DFT results

formula, symmetry, system, functional, remark, highest Γ-point phonon frequency [1/cm], experiment
CaCrO5P, C2/c, -, r2SCAN+U, without LO-TO splitting, 1062, -
AlTiO3, R-3, +1% biaxial strain in the (0001) plane, PBEsol, without LO-TO splitting, 702, -
Cu4ZrSe4, I-42m, -, r2SCAN, without LO-TO splitting, 298, -
VGe2, I4/mmm, +3.6% shear strain between [001] and [110], PET-MAD-S 1.6 (machine-learned potential), without LO-TO splitting, 262, -
Ba2Al2Se5, P-3m1, -, LDA, without LO-TO splitting, 434, -
delafossite CuLaO2, -, +3% uniaxial strain along [11-20], LDA, without LO-TO splitting, 674, "unstrained CuLaO2 (3-layer polytype, R-3m): highest zone-centre phonon 652 cm⁻¹ (powder, Raman)"
ordered Mg0.5Zn0.5Se0.5Te0.5, R3m, -, PBEsol, without LO-TO splitting, 272, -
TaHfScO6, P4_2nm, -, r2SCAN+D3(BJ)-ATM, without LO-TO splitting, 841, -
Bi6Cd4O13, Amm2, -, PBEsol, without LO-TO splitting, 646, -
ZnPI, Cmcm, -, LDA, without LO-TO splitting, 381, -
ordered In0.6Ga0.4As0.8Sb0.2, R3m, "+2% biaxial strain in the (0001) plane, other dimensions held", MACE-MPA-0 (machine-learned potential), without LO-TO splitting, 225, -
AgMg2AlTe4, I-42m, -, r2SCAN+rVV10, without LO-TO splitting, 311, -
ordered Mg0.4Hg0.6Se0.6Te0.4, R3m, +1.5% biaxial strain in the (0001) plane, r2SCAN, without LO-TO splitting, 301, -
PdSbSe, Pmn2_1, -, PBEsol, without LO-TO splitting, 199, -
NiCaBaF6, P-31c, -, r2SCAN+U, without LO-TO splitting, 468, -
GaNi2Co, P4/mmm, -1% uniaxial strain along [001], HSE06, doubtful; without LO-TO splitting, 276, -
Al3RhTa2, P6_3/mmc, -, SevenNet-l3i5 (machine-learned potential), without LO-TO splitting, 576, -
Cd3Mg3S4Se2, P3m1, -, PBEsol, without LO-TO splitting, 365, -
Ca2MnWN4, Pmn21, -, r2SCAN, without LO-TO splitting, 885, -
V2CaO6, C2/m, -1.5% biaxial strain in the (001) plane, PBEsol, without LO-TO splitting, 996, "unstrained V2CaO6 (C2/m): highest zone-centre phonon 958 cm⁻¹ (powder, Raman spectroscopy)"
MoB3, R-3m, +1.6% biaxial strain in the (0001) plane, HSE06, without LO-TO splitting, 922, -
4H-Ge, P6_3/mmc, "+3.6% biaxial strain in the (11-20) plane, other dimensions held", PBEsol, without LO-TO splitting, 263, unstrained Ge (Fd-3m): highest zone-centre phonon 301 cm⁻¹ (Raman spectroscopy)
CuAg3, I4/mmm, -, EAM (force field), without LO-TO splitting, 187, -
β-HgS, -, -, PBEsol, without LO-TO splitting, 170, "HgS (F-43m): highest zone-centre phonon 177 cm⁻¹ (film, optical spectra)"
AgF2H, P6_3/mmc, +4.5% shear strain between [1-100] and [0001], r2SCAN, without LO-TO splitting, 2017, -
L10 PtV, -, -, MEAM (force field), without LO-TO splitting, 408, -
V2TaC2, R-3m, on the lattice of HfV2C2, PBEsol, without LO-TO splitting, 622, -
Al2MgO4 spinel, Fd-3m, -, optB86b-vdW, without LO-TO splitting, 745, "highest zone-centre phonon 768 cm⁻¹ (cubic spinel, single crystal, confocal Raman)"
AlInGa2As3Sb, Amm2, -, PET-MAD-S 1.6 (machine-learned potential), without LO-TO splitting, 321, -
Ir2TaTi3, Cmmm, -, PBEsol, without LO-TO splitting, 295, -
MgMnNi4Au2N2, I4/mmm, "-3% biaxial strain in the (100) plane, other dimensions held", PBEsol, not the ground state; without LO-TO splitting, 718, -
PtZrSi, P-62m, -, PBEsol, without LO-TO splitting, 369, -